AcPO [Cmcm] / DFT-r2SCAN / average volume per atom 20.9 Å³ per atom
C12H16Cl2CuN4O8 [P-1] / r2SCAN+rVV10 / average volume per atom 9.4 Å³ per atom [observed: volume = 9.97 Å³/atom (293 K, diffraction)]
GaAlPAs [Pmm2], +2.25% biaxial strain in the (100) plane / SevenNet-l3i5+D3(BJ) (machine-learned potential) / average volume per atom 22.0 Å³ per atom
Cu4NiS4 [I-42m] / DFT-r2SCAN / average volume per atom 16.2 Å³ per atom